First-principles data

Compound, Symmetry, measured, Method, Result
Pd3Pt3Cu2, Pmmm, -, DFT-r2SCAN, modulus of rigidity (G) 63.5 GPa; elastic modulus 173 GPa; Poisson's ratio ν 0.36; mass per unit volume 15 g/cm3; bulk modulus of elasticity 211 GPa; universal anisotropy index (5G_V/GR + KV/KR − 6) 0.87
Al3Mg2MoS8, R-3m, -, DFT-r2SCAN, modulus of rigidity (G) 37.7 GPa; elastic modulus 98.8 GPa; Poisson's ratio ν 0.31; mass per unit volume 2.97 g/cm3; bulk modulus of elasticity 86.8 GPa; universal anisotropy index (5G_V/GR + KV/KR − 6) 1.1
Be4HgTe5, I-4, -, r2SCAN+rVV10, modulus of rigidity (G) 34 GPa; elastic modulus 86 GPa
FeY, R-3m, -, r2SCAN+rVV10, modulus of rigidity (G) 22.1 GPa; elastic modulus 55.0 GPa; Poisson's ratio ν 0.24; mass per unit volume 5.22 g/cm3; bulk modulus of elasticity 35.5 GPa; universal anisotropy index (5G_V/GR + KV/KR − 6) 0.61
ilmenite-type CoMnO3, -, -, DFT-r2SCAN, modulus of rigidity (G) 88 GPa; elastic modulus 231 GPa
Co23Ni3, P-43m, -, DFT-r2SCAN, modulus of rigidity (G) 83 GPa; elastic modulus 219 GPa
NdCuSb2, P4/nmm, -, DFT-r2SCAN, modulus of rigidity (G) 32 GPa; elastic modulus 84 GPa
Ca3Sb3Sr, P213, -, r2SCAN+rVV10, modulus of rigidity (G) 19.6 GPa; elastic modulus 50.7 GPa; Poisson's ratio ν 0.29; mass per unit volume 4.35 g/cm3; bulk modulus of elasticity 40.8 GPa; universal anisotropy index (5G_V/GR + KV/KR − 6) 0.48
In4La2Sc3, P21/c, -, DFT-r2SCAN, modulus of rigidity (G) 31.7 GPa; elastic modulus 80.8 GPa; Poisson's ratio ν 0.28; mass per unit volume 5.83 g/cm3; bulk modulus of elasticity 60.0 GPa; universal anisotropy index (5G_V/GR + KV/KR − 6) 1.3
Ba2SrV2O8, R3m, -, DFT-r2SCAN, modulus of rigidity (G) 31.6 GPa; elastic modulus 84.1 GPa; Poisson's ratio ν 0.33; mass per unit volume 4.96 g/cm3; bulk modulus of elasticity 80.6 GPa; universal anisotropy index (5G_V/GR + KV/KR − 6) 0.32
Cu6PdSn, P-6m2, -, DFT-r2SCAN, modulus of rigidity (G) 38.9 GPa; elastic modulus 107 GPa; Poisson's ratio ν 0.38; mass per unit volume 9.59 g/cm3; bulk modulus of elasticity 148 GPa; universal anisotropy index (5G_V/GR + KV/KR − 6) 0.45
double perovskite Ba2CaO6Te, -, -, r2SCAN+rVV10, modulus of rigidity (G) 75 GPa; elastic modulus 187 GPa
AgAl6B60La11, P4/mmm, -, DFT-r2SCAN, modulus of rigidity (G) 111 GPa; elastic modulus 268 GPa
MgY2, P4/mmm, -, DFT-r2SCAN, modulus of rigidity (G) 22.0 GPa; elastic modulus 56.1 GPa; Poisson's ratio ν 0.28; mass per unit volume 3.76 g/cm3; bulk modulus of elasticity 41.8 GPa; universal anisotropy index (5G_V/GR + KV/KR − 6) 4.1
AsNb, Cmcm, "AsNb (tetragonal, I41md): density 7.93 g/cm³, bulk modulus 179.6 GPa (powder, 300 K, high-pressure XRD)", DFT-r2SCAN, modulus of rigidity (G) 97.2 GPa; elastic modulus 244 GPa; Poisson's ratio ν 0.26; mass per unit volume 8.10 g/cm3; bulk modulus of elasticity 167 GPa; universal anisotropy index (5G_V/GR + KV/KR − 6) 0.23
AuDyIn, P-62m, -, DFT-r2SCAN, modulus of rigidity (G) 41.1 GPa; elastic modulus 108 GPa; Poisson's ratio ν 0.31; mass per unit volume 11.6 g/cm3; bulk modulus of elasticity 93.9 GPa; universal anisotropy index (5G_V/GR + KV/KR − 6) 2.2